crystal, symmetry, system, experimental value, functional, remark, result
CsCuFe2Br8, C2/m, -, -, r²SCAN+U+rVV10 shifted to the HSE06 gap, -, refractive index at long wavelengths 2.12; electronic permittivity 4.49; refractive index at 589 nm 2.72; birefringence at long wavelengths 0.169; birefringence at 589 nm 0.883; onset of direct absorption at 1 per μm 1.85 eV
Ba2AgMg4Al3, P-4m2, -, -, DFT (PBEsol), -, lowest optical phonon at the zone centre (negative if imaginary) -53.88 cm⁻¹
MgAl2O4 spinel(311) slab, Fd-3m, -, "MgAl2O4 (spinel, Fd-3m): mean surface energy = 1.8 J/m² (surface enthalpy, average over faces, derived indirectly, oxide melt solution calorimetry)", DFT (r2SCAN), may be polar, surface energy 2.0 J/m2
Fe5CoSi2, P-4m2, -, -, DFT (r2SCAN), -, theoretical band gap 0.0 eV
Y5Al(101) slab, P4/mmm, "top layer Y, then Y and YAl", -, DFT (r2SCAN), -, surface energy 1.2 J/m2
BaPt(CN)4·4H2O, C2/c, -, -, hybrid DFT (HSE06), -, theoretical band gap 2.0 eV
Li2Fe3(P2O7)2, P21/c, -, -, r²SCAN+U shifted to the HSE06 gap, -, onset of direct absorption at 1 per μm 4.66 eV; theoretical onset above band gap 0.66 eV; onset of direct absorption at 10 per μm 6.60 eV; direct absorption at 589 nm 0.00 per μm; efficiency of an ideal solar cell 0.5 μm thick by direct absorption 0.0 %
ZnCdInPN4, Pc, -, -, HISS, -, theoretical band gap 2.8 eV
spinel CoFe2O4, Fd-3m, -, "density = 5.29 g/cm³ (spinel, X-ray density)", r²SCAN+U, -, energy above hull 11 meV/atom; density 5.16 g/cm³
Ru2Be3, P4/mbm, -, -, DFT (r2SCAN), -, sunlight absorbed by an opaque piece 46 %; daylight through a 10 nm film 24 %; width of hyperbolic range 0.00 eV; mean interband ε2 from 800 to 2500 nm 30
Ni3Pt, I4/mmm, -, -, DFT (r2SCAN), -, volume 12 Å³/atom
Cmc2_1 MoP2(010) with a P6_3/mmc Tl(10-11) overlayer, -, -, -, r²SCAN+rVV10, -, work of separation 1.07 J/m²; shortest distance across 2.96 Å; contact potential -1.15 eV
Hf3Ni20B6, Fm-3m, -, -, DFT (r2SCAN), -, rms displacement along one axis at 298 K (Hf) 0.062 Å; rms displacement along one axis at 298 K (Ni) 0.066 Å; rms displacement along one axis at 298 K (B) 0.074 Å
Ca2IrZn3Ga4, P-4m2, -, -, DFT (r2SCAN), -, field gradient Vzz (Ca) -0.61 ×10²¹ V/m²; field gradient's asymmetry (Ca) 0.25; quadrupole coupling size (Ca) 0.598 MHz; highest NQR line (Ca) 0.127 MHz
YSc2Al3, P4/mmm, -, -, DFT (r2SCAN), -, resistivity times mean free path along worst axis 27.6 ×10⁻¹⁶ Ω m²
F-43m SiC(110) with a F-43m AlP(110) overlayer, -, -, -, r²SCAN+rVV10, -, work of separation 2.58 J/m²; shortest distance across 1.89 Å; interface dipole -0.384 eV
P-3m1 MgI2(0001)/P6_3/mmc MoS2(0001) interface, -, -, -, r²SCAN+rVV10 with HSE06 band edges, -, valence offset (film less substrate) -1.05 eV; conduction offset (film less substrate) 1.64 eV
Y4W2Zn3C3, C2/c, -, -, DFT (r2SCAN), -, "electrons per atom (filled shells, C 2p) 3.3; band centre from the Fermi level (filled shells, C 2p) -3.56 eV"
Mn2FeGe, F-43m, -, -, hybrid DFT (HSE06), -, net magnetic moment 2.8 μB/atom
In2Ga3P3S3, Pmm2, -, -, DFT (r2SCAN), -, mean electron effective mass 0.19 m_e
SrH2S2, -, "sheet, two layers, turned 180°, H over H", -, rVV10, -, binding energy of the two layers 0.075 J/m²
Pt, R-3m, -, -, DFT (r2SCAN), -, colour CIELAB (L*) 89; colour CIELAB (a*) 0.00; colour CIELAB (b*) 5; colour CIELAB (C*) 5
WFe14Ge, Cmmm, -, -, DFT (r2SCAN), -, resistivity times mean free path along worst axis 23.5 ×10⁻¹⁶ Ω m²; spin polarisation of current 37 %
defect chalcopyrite MnGa2Se4, -, -1.2% biaxial strain in the (001) plane, "unstrained MnGa2Se4 (defective chalcopyrite, I-4): band gap = 2.67 eV (single crystal, 0 K, temperature-dependent optical absorption)", v2-sregTM, -, theoretical band gap 1.3 eV
Fe2Ni5Pd2, C2/m, -, -, DFT (r2SCAN), -, elastic constant (C44) 119 GPa; elastic constant (C55) 109 GPa; elastic constant (C66) 116 GPa; elastic constant (C15) 3.6 GPa; elastic constant (C25) 0.8 GPa; elastic constant (C35) -3.4 GPa
Ga3PAs2, Cmc21, "(010) surface, 10.2 Å film", -, DFT (r2SCAN), -, surface energy 0.6 J/m2
F-43m NbRuSb(110)/F-43m TaRuSb(110) interface, -, -, -, r²SCAN+rVV10 with HSE06 band edges, -, valence offset (film less substrate) -0.0159 eV; conduction offset (film less substrate) -0.270 eV
CuGa2AsSeS, C2221, -, -, DFT (r2SCAN), -, hole mass (harmonic mean over directions) 0.191 m_e; highest zone-centre vibration of the computed cell 333.5 cm⁻¹; energy of mixing from CuGa2AsSe2 and CuGa2AsS2 in the I-4m2 structure -0.569 meV/atom
ordered Ca3BiAs0.5P0.5, P2_1/c, "carbon on the arsenic site (C(As)), in the growth that favours it most", -, r²SCAN+rVV10 with HSE06 band edges, -, formation energy with Fermi level at valence band top (charge +1) 2.49 eV; formation energy with Fermi level at valence band top (charge 0) 2.55 eV; formation energy with Fermi level at valence band top (charge -1) 3.18 eV
Rb2Li5B7O14, Ama2, -, -, hybrid DFT (HSE06), -, theoretical band gap 6.1 eV
Zr2OsCo, R-3m, -, -, HISS, not the ground state, theoretical band gap 0.0 eV
BaAgGe2, Cmcm, -, -, DFT (r2SCAN), -, absorption of a small sphere in water (400 to 700 nm) 17 μm²/μm³; absorption of a small sphere in water (700 to 1350 nm) 5.7 μm²/μm³